Calculated properties

Q: What does r²SCAN give for YSeF (No. 166)?
A: The volume is 21.2 Å³ per atom.
Measurements on YSeF (Pnma) find a volume of 21.28 Å³/atom (diffraction).

Task: estimate the r2SCAN+rVV10 result for PtMgSc3P5 (No. 160).
Answer: volume 18.4 Å³ per atom

Task: estimate the r²SCAN result for Pd4TiSc2SbTe3 (No. 111).
Answer: volume 22.8 Å³ per atom

Task: estimate the r2SCAN+rVV10 result for GeClBr (No. 12).
Answer: volume 28.9 Å³ per atom

Q: What does r2SCAN+rVV10 give for Sn4In8Cd4AsP15 (No. 8)?
A: The volume is 25.5 Å³ per atom.

Q: What does r²SCAN give for PtCoFe2 (No. 123)?
A: The volume is 12.7 Å³ per atom.

Task: estimate the r2SCAN+D4 result for D022 TiAl3 (I4/mmm).
Answer: volume 15.5 Å³ per atom

Task: estimate the r²SCAN result for In4PdNi3Sr4 (No. 6).
Answer: volume 23.7 Å³ per atom

Task: estimate the r²SCAN result for Mn7F16 (No. 12).
Answer: volume 13.1 Å³ per atom

Task: estimate the SevenNet-0 (machine-learned potential) result for LuLaBaO2 (No. 123) ((1+1) SL).
Answer: volume 27.3 Å³ per atom

Task: estimate the GFN1-xTB (tight binding) result for cubic TiS2.
Answer: volume 18.8 Å³ per atom
Experimentally, TiS2 (C2/m) has a volume of 39.12 Å³/atom (diffraction).

Q: What does optB88-vdW give for In3Ir2 (No. 164)?
A: The volume is 20.2 Å³ per atom.

Task: estimate the r²SCAN result for IrScS3 (No. 2).
Answer: volume 19.4 Å³ per atom

Q: What does r²SCAN give for Ag3CuGe2Se2Te4 (No. 1)?
A: The volume is 28.2 Å³ per atom.

Q: What does GGA-PBEsol give for TiRuBi2O6 (No. 12)?
A: The volume is 12.3 Å³ per atom.

Task: estimate the GGA-PBEsol result for Rh3CaSiGe (No. 187).
Answer: volume 16.3 Å³ per atom

Task: estimate the r²SCAN result for Hf2CN (No. 166).
Answer: volume 12.1 Å³ per atom

Task: estimate the r²SCAN result for BiSrBaCs3O6 (No. 5).
Answer: volume 20.7 Å³ per atom

Task: estimate the r²SCAN result for Ba15Sr4Ca (P4/mmm).
Answer: volume 61.8 Å³ per atom

Task: estimate the r2SCAN+U result for UBa2Na3O6 (No. 12).
Answer: volume 17.1 Å³ per atom

Task: estimate the HISS result for tetragonal HfO2 ((100) plane strained biaxially by -2.4%).
Answer: volume 10.6 Å³ per atom
Experimentally, unstrained HfO2 (P21/c) has a volume of 11.53 Å³/atom (diffraction).

Task: estimate the r2SCAN+rVV10 result for Ca4N2S (No. 62).
Answer: volume 18.3 Å³ per atom

Task: estimate the SevenNet-0 (machine-learned potential) result for In2ZnCu2Se5 (No. 8).
Answer: volume 25.1 Å³ per atom

Task: estimate the r²SCAN result for HgScAu2Si2 (P-6m2).
Answer: volume 18.5 Å³ per atom